Crystal, Symmetry, experiment, Functional, Result
C15 Al₂Yb, -, "Sommerfeld coefficient 12 mJ/(mol K²), density 6.168 g/cm³ (X-ray density)", DFT (r2SCAN), E above hull 0.0 meV atom⁻¹; E_coh per atom 3.56 eV/atom; N(E_F) 0.82 per eV per atom; γ_band 5.79 mJ/(mol K²); ρ 6.29 g/cm^3; SOC-corrected formation energy -0.508 eV/atom
Ga₂TaHf₃, Fmm2, -, DFT (r2SCAN), E above hull 19 meV atom⁻¹; E_coh per atom 5.89 eV/atom; N(E_F) 0.63 per eV per atom; γ_band 8.94 mJ/(mol K²); ρ 12.64 g/cm^3; SOC-corrected formation energy -0.441 eV/atom
GaAgMgCa, F4̄3m, -, DFT (r2SCAN), E above hull 86 meV atom⁻¹; E_coh per atom 2.67 eV/atom; N(E_F) 0.47 per eV per atom; γ_band 4.44 mJ/(mol K²); ρ 4.75 g/cm^3
InPd₄Sb₃, Imm2, -, DFT (r2SCAN), E above hull 0.0 meV atom⁻¹; E_coh per atom 3.78 eV/atom; N(E_F) 0.38 per eV per atom; γ_band 7.12 mJ/(mol K²); ρ 9.23 g/cm^3; SOC-corrected formation energy -0.469 eV/atom
SnAg₃, P6̄m2, "SnAg3 (Cu3Ti type (oP8), Pmmn): density 9.93 g/cm³; SnAg3 (Pmmn): formation enthalpy -18.8 kJ/mol, or -0.0486 eV per atom (extrapolated from measurements at 327 to 427 K, at 298 K, by electromotive force measurements)", DFT (r2SCAN), E above hull 129 meV atom⁻¹; E_coh per atom 2.84 eV/atom; N(E_F) 0.32 per eV per atom; γ_band 3.04 mJ/(mol K²); ρ 9.39 g/cm^3; SOC-corrected formation energy 0.131 eV/atom
In₇PtBa₂, P4̄m2, -, DFT (r2SCAN), E above hull 74 meV atom⁻¹; E_coh per atom 3.19 eV/atom; N(E_F) 0.44 per eV per atom; γ_band 10.3 mJ/(mol K²); ρ 7.39 g/cm^3; SOC-corrected formation energy -0.530 eV/atom
Sn₂Ag₅Te₇, C2, -, r2SCAN+rVV10, E above hull 38 meV atom⁻¹; E_coh per atom 2.99 eV/atom; N(E_F) 0.37 per eV per atom; γ_band 12.2 mJ/(mol K²); ρ 6.11 g/cm^3; SOC-corrected formation energy -0.106 eV/atom
Sc₄P₃, R3̄m, -, DFT (r2SCAN), E above hull 72 meV atom⁻¹; E_coh per atom 5.18 eV/atom; N(E_F) 0.31 per eV per atom; γ_band 5.11 mJ/(mol K²); ρ 3.19 g/cm^3
Cr₁₃V₃, Amm2, -, DFT (r2SCAN), E above hull 26 meV atom⁻¹; E_coh per atom 3.68 eV/atom; N(E_F) 0.55 per eV per atom; γ_band 20.6 mJ/(mol K²); ρ 6.65 g/cm^3
AuRh₂Sc₄, R3̄m, -, DFT (r2SCAN), E above hull 99 meV atom⁻¹; E_coh per atom 5.17 eV/atom; N(E_F) 0.44 per eV per atom; γ_band 7.21 mJ/(mol K²); ρ 7.18 g/cm^3; SOC-corrected formation energy -0.834 eV/atom
RhLa₃Ge₂, Pnma, -, DFT (r2SCAN), E above hull 0.0 meV atom⁻¹; E_coh per atom 5.13 eV/atom; N(E_F) 0.16 per eV per atom; γ_band 2.28 mJ/(mol K²); ρ 6.90 g/cm^3
Th₂S₃, Pnma, "density 7.87 g/cm³ (given as specific gravity), formation enthalpy -1083.2 kJ/mol (orthorhombic, 298 K)", DFT (r2SCAN), E above hull 0.0 meV atom⁻¹; E_coh per atom 6.38 eV/atom; N(E_F) 0.43 per eV per atom; γ_band 5.10 mJ/(mol K²); ρ 7.92 g/cm^3; SOC-corrected formation energy -2.222 eV/atom
InPt₂Ba₆, C2/m, -, DFT (r2SCAN), E above hull 51 meV atom⁻¹; E_coh per atom 3.46 eV/atom; N(E_F) 0.72 per eV per atom; γ_band 15.39 mJ/(mol K²); ρ 6.20 g/cm^3; SOC-corrected formation energy -0.554 eV/atom
IrFe₃, I4/mmm, -, DFT (r2SCAN), E above hull 144 meV atom⁻¹; E_coh per atom 5.30 eV/atom; N(E_F) 0.69 per eV per atom; γ_band 6.48 mJ/(mol K²); ρ 11.59 g/cm^3; SOC-corrected formation energy -0.022 eV/atom
Pt₂Mg₃Ge₃, Cmcm, -, DFT (r2SCAN), E above hull 14 meV atom⁻¹; E_coh per atom 4.07 eV/atom; N(E_F) 0.29 per eV per atom; γ_band 5.52 mJ/(mol K²); ρ 7.94 g/cm^3; SOC-corrected formation energy -0.541 eV/atom
ScPSe, Pnma, -, DFT (r2SCAN), E above hull 71 meV atom⁻¹; E_coh per atom 4.71 eV/atom; N(E_F) 0.04 per eV per atom; γ_band 0.27 mJ/(mol K²); ρ 4.66 g/cm^3
Pd₉Hf₂Mg, P4/mmm, -, DFT (r2SCAN), E above hull 0.0 meV atom⁻¹; E_coh per atom 5.05 eV/atom; N(E_F) 0.41 per eV per atom; γ_band 11.6 mJ/(mol K²); ρ 11.86 g/cm^3; SOC-corrected formation energy -0.766 eV/atom
Mo₅VNb₂, I4/mmm, -, DFT (r2SCAN), E above hull 35 meV atom⁻¹; E_coh per atom 5.80 eV/atom; N(E_F) 0.51 per eV per atom; γ_band 9.52 mJ/(mol K²); ρ 9.40 g/cm^3
PdCoLa₃, P2₁/c, -, DFT (r2SCAN), E above hull 74 meV atom⁻¹; E_coh per atom 4.43 eV/atom; N(E_F) 0.80 per eV per atom; γ_band 9.40 mJ/(mol K²); ρ 7.32 g/cm^3
La4Ag2GaAl, R-3m, -, DFT (r2SCAN), E above hull 39 meV atom⁻¹; E_coh per atom 3.87 eV/atom; N(E_F) 0.89 per eV per atom; γ_band 16.72 mJ/(mol K²); ρ 6.46 g/cm^3
Cu₆ZrSc, Pmm2, -, DFT (r2SCAN), E above hull 41 meV atom⁻¹; E_coh per atom 4.30 eV/atom; N(E_F) 0.47 per eV per atom; γ_band 8.96 mJ/(mol K²); ρ 7.65 g/cm^3
AgCa₂Ge₃, Fddd, -, DFT (r2SCAN), E above hull 2 meV atom⁻¹; E_coh per atom 3.66 eV/atom; N(E_F) 0.19 per eV per atom; γ_band 2.70 mJ/(mol K²); ρ 4.95 g/cm^3
Au₅Ca₃, P6̄2m, -, DFT (r2SCAN), E above hull 0.0 meV atom⁻¹; E_coh per atom 3.72 eV/atom; N(E_F) 0.30 per eV per atom; γ_band 5.76 mJ/(mol K²); ρ 10.08 g/cm^3; SOC-corrected formation energy -0.798 eV/atom
Zr2CrPd9, P4/mmm, -, DFT (r2SCAN), E above hull 0.0 meV atom⁻¹; E_coh per atom 4.94 eV/atom; N(E_F) 0.38 per eV per atom; γ_band 10.7 mJ/(mol K²); ρ 10.54 g/cm^3
ordered Mg₇Ga₀.₅Al₀.₅, P6̄m2, -, DFT (r2SCAN), E above hull 29 meV atom⁻¹; E_coh per atom 1.90 eV/atom; N(E_F) 0.37 per eV per atom; γ_band 6.88 mJ/(mol K²); ρ 2.11 g/cm^3
Zr2ZnGa9, P4/mmm, -, DFT (r2SCAN), E above hull 114 meV atom⁻¹; E_coh per atom 3.44 eV/atom; N(E_F) 0.49 per eV per atom; γ_band 13.9 mJ/(mol K²); ρ 7.09 g/cm^3
RhTl₅O₄, C2/m, -, r2SCAN+rVV10, E above hull 23 meV atom⁻¹; E_coh per atom 3.62 eV/atom; N(E_F) 0.24 per eV per atom; γ_band 5.6 mJ/(mol K²); ρ 10.54 g/cm^3; SOC-corrected formation energy -0.673 eV/atom
CuSnSb, F-43m, -, DFT (r2SCAN), E above hull 134 meV atom⁻¹; E_coh per atom 3.11 eV/atom; N(E_F) 0.17 per eV per atom; γ_band 1.20 mJ/(mol K²); ρ 7.30 g/cm^3; SOC-corrected formation energy 0.126 eV/atom
AlYBa, Cmcm, -, r2SCAN+rVV10, E above hull 95 meV atom⁻¹; E_coh per atom 3.67 eV/atom; N(E_F) 0.71 per eV per atom; γ_band 5.04 mJ/(mol K²); ρ 3.73 g/cm^3
ZrNbIr6, P4/mmm, -, DFT (r2SCAN), E above hull 0.0 meV atom⁻¹; E_coh per atom 7.61 eV/atom; N(E_F) 0.45 per eV per atom; γ_band 8.40 mJ/(mol K²); ρ 18.34 g/cm^3; SOC-corrected formation energy -0.743 eV/atom
Cu6Au3Ge, P21/m, -, DFT (r2SCAN), E above hull 43 meV atom⁻¹; E_coh per atom 3.75 eV/atom; N(E_F) 0.28 per eV per atom; γ_band 6.7 mJ/(mol K²); ρ 12.57 g/cm^3; SOC-corrected formation energy -0.007 eV/atom
CuNi₂La, R3̄m, -, DFT (r2SCAN), E above hull 14 meV atom⁻¹; E_coh per atom 4.51 eV/atom; N(E_F) 0.62 per eV per atom; γ_band 5.88 mJ/(mol K²); ρ 8.55 g/cm^3